Formula & Space group & System & Functional & Result & lab value \\
\hline
Mo & - & -0.8% biaxial strain in the (001) plane & r2SCAN & volume 15.5 Å³ per atom & unstrained Mo (Im-3m): volume 15.57 Å³/atom (diffraction) \\
tetragonal ordered CdSe$_{0.5}$Te$_{0.5}$ & #123 & at 1.5 GPa & PET-OMat-S (machine-learned potential) & shear modulus (Hill average) 26.36 GPa; Young's modulus (Hill average) 68.69 GPa; elastic constant C11 91.42 GPa; elastic constant C12 48.02 GPa; elastic constant C13 33.46 GPa; elastic constant C33 110.0 GPa & - \\
orthorhombic Sc$_2$Rh$_3$Ge$_5$ & #36 & - & r2SCAN & formation energy -0.72 eV per atom & - \\
rhombohedral K$_2$Al$_2$As$_2$O$_7$ & #166 & - & r²SCAN+rVV10 & formation energy -2.33 eV per atom & - \\
orthorhombic ordered Na$_{0.25}$Li$_{0.75}$I & #29 & - & r²SCAN+rVV10 & lowest optical vibration at Γ 14 cm⁻¹; highest vibration at Γ, with the longitudinal shift 328 cm⁻¹ & - \\
K2S2O7 & C2 & - & HSE06 & formation energy -1.70 eV per atom & K2S2O7 (monoclinic, C2/c): formation enthalpy -1984.5 kJ/mol (298 K) \\
bcc Ta & - & - & PBEsol & density of states within about 0.2 eV of the Fermi level 1.302 states/eV per atom; mean Fermi velocity 6.134 10⁵ m/s & - \\
monoclinic CuZn$_4$Te$_4$Br & #8 & - & HSE06 & computed band gap 2.19 eV & - \\
rorisite (CaFCl) & #129 & at 2 GPa & PBEsol & lowest optical phonon at the zone centre (negative if imaginary) 152.2 cm⁻¹; mean lattice thermal conductivity at 300 K 4.355 W/(m K); lattice thermal conductivity across the c axis at 300 K 5.114 W/(m K); lattice thermal conductivity along the c axis at 300 K 2.836 W/(m K); mean lattice thermal conductivity at 300 K with a single isotope of each element 4.422 W/(m K) & - \\
monoclinic Zr$_2$Mo$_3$Ge$_4$ & #14 & no spin & r2SCAN & density 8.45 g/cm³; cohesive energy 5.35 eV/atom; states at Fermi level 0.63 per eV per atom & - \\
orthorhombic CsU$_2$Te$_6$ & #71 & - & PBE & formation energy -0.72 eV per atom & - \\
orthorhombic Rh$_2$CuAl & #25 & - & PW91 & density of states within about 0.2 eV of the Fermi level 0.549 states/eV per atom; mean Fermi velocity 4.557 10⁵ m/s & - \\